DFT results

DFT (PBEsol) predicts that nitratine (sodium nitrate) (remark: without LO-TO splitting) has a maximum zone-center phonon frequency (no LO-TO splitting) of 1412 cm-1. Measurements on NaNO3 (R-3c) find a highest zone-centre phonon of 1384 cm⁻¹ (powder, film, micro-Raman). DFT (PBEsol) gives Ta3InC (space group Pm-3m) (remark: without LO-TO splitting) a maximum zone-center phonon frequency (no LO-TO splitting) of 663 cm-1. PBE+D3(BJ) gives zinc germanium nitride (space group R-3m) (remark: without LO-TO splitting) a maximum zone-center phonon frequency (no LO-TO splitting) of 619 cm-1. When ZnGeN2 (Pna21) is measured, the highest zone-centre phonon is 785.9 cm⁻¹ (single crystal, polarized micro-Raman). r2SCAN+rVV10 gives NaBBr4 (space group P21/m) (remark: without LO-TO splitting) a maximum zone-center phonon frequency (no LO-TO splitting) of 614 cm-1. DFT (PBEsol) gives tetragonal strontium tungstate (remark: without LO-TO splitting) a maximum zone-center phonon frequency (no LO-TO splitting) of 912 cm-1. Measurements on it find a highest zone-centre phonon of 921 cm⁻¹ (room-temperature Raman scattering). DFT (PBEsol) predicts that A15 Ti3Ir (remark: without LO-TO splitting) has a maximum zone-center phonon frequency (no LO-TO splitting) of 324 cm-1. DFT (PBEsol) gives clausthalite (lead(II) selenide) (at a pressure of 4 GPa) (remark: without LO-TO splitting) a maximum zone-center phonon frequency (no LO-TO splitting) of 81 cm-1. Experimentally, PbSe (NaCl type, Fm-3m) at ambient pressure has a zone-centre TO phonon of 44 cm⁻¹ (77 K). r2SCAN+rVV10 gives K10Na9Cl19 (space group C2/m) (remark: without LO-TO splitting) a maximum zone-center phonon frequency (no LO-TO splitting) of 221 cm-1. DFT (PBEsol) gives magnesium silver antimonide (space group F-43m) (remark: without LO-TO splitting) a maximum zone-center phonon frequency (no LO-TO splitting) of 180 cm-1. DFT (PBEsol) gives AlBP2 (space group P3m1) (remark: without LO-TO splitting) a maximum zone-center phonon frequency (no LO-TO splitting) of 696 cm-1. DFT (PBEsol) predicts that galena (PbS) (space group Fm-3m) (-1.5% biaxial strain in the (111) plane) (remark: without LO-TO splitting) has a maximum zone-center phonon frequency (no LO-TO splitting) of 87 cm-1. In experiments on unstrained PbS (Fm-3m), the highest zone-centre phonon is 65.04 cm⁻¹ (300 K, zone-centre TO phonon). r2SCAN meta-GGA predicts that Cu3PSe4 (space group Pmn21) (remark: without LO-TO splitting) has a maximum zone-center phonon frequency (no LO-TO splitting) of 377 cm-1. r2SCAN meta-GGA gives Ca3B2N4 (space group R-3) (remark: without LO-TO splitting) a maximum zone-center phonon frequency (no LO-TO splitting) of 1782 cm-1. DFT (PBEsol) gives In2PAs (space group P3m1) (remark: without LO-TO splitting) a maximum zone-center phonon frequency (no LO-TO splitting) of 301 cm-1. DFT (PBE) gives LiRhO2 (space group R-3m) (at the lattice parameters of LiCoO2) (remark: without LO-TO splitting) a maximum zone-center phonon frequency (no LO-TO splitting) of 592 cm-1. PET-OMat-S (machine-learned potential) predicts that cubic niobium monocarbide (remark: without LO-TO splitting) has a maximum zone-center phonon frequency (no LO-TO splitting) of 476 cm-1. Experiment gives it a zone-centre TO phonon of 17 THz (zone-centre optical mode, TO and LO not distinguished). EAM (force field) predicts that α-zirconium (space group P63/mmc) (remark: without LO-TO splitting) has a maximum zone-center phonon frequency (no LO-TO splitting) of 200 cm-1. r2SCAN meta-GGA gives AlB2-type vanadium diboride (space group P6/mmm) (uniaxial [11-20] strain of +1.5%, laterally clamped) (remark: without LO-TO splitting) a maximum zone-center phonon frequency (no LO-TO splitting) of 920 cm-1. r2SCAN meta-GGA gives Y2ZrO5 (space group P21/c) (remark: without LO-TO splitting) a maximum zone-center phonon frequency (no LO-TO splitting) of 741 cm-1. DFT (PBEsol) gives zinc-blende boron phosphide (uniaxially strained by -1.5% along [110]) (remark: without LO-TO splitting) a maximum zone-center phonon frequency (no LO-TO splitting) of 826 cm-1. In experiments on unstrained BP (zinc blende, F-43m), the highest zone-centre phonon is 794 cm⁻¹ (300 K, Raman scattering). r2SCAN meta-GGA gives Tl2HgSnS4 (space group I-42m) (remark: without LO-TO splitting) a maximum zone-center phonon frequency (no LO-TO splitting) of 347 cm-1. PET-OMAD-S (machine-learned potential) predicts that LaPb3 (space group Pm-3m) (at a pressure of 8 GPa) (remark: without LO-TO splitting) has a maximum zone-center phonon frequency (no LO-TO splitting) of 138 cm-1. DFT (PBEsol) gives cubic gallium(III) arsenide (at a pressure of 2 GPa) (remark: without LO-TO splitting) a maximum zone-center phonon frequency (no LO-TO splitting) of 272 cm-1. In the lab, GaAs (F-43m) at ambient pressure shows a highest zone-centre phonon of 269.1 cm⁻¹ (polycrystal, 295 K, micro-Raman). PET-OMAD-S (machine-learned potential) gives Ba2CuO2I (space group R-3m) (remark: without LO-TO splitting) a maximum zone-center phonon frequency (no LO-TO splitting) of 638 cm-1.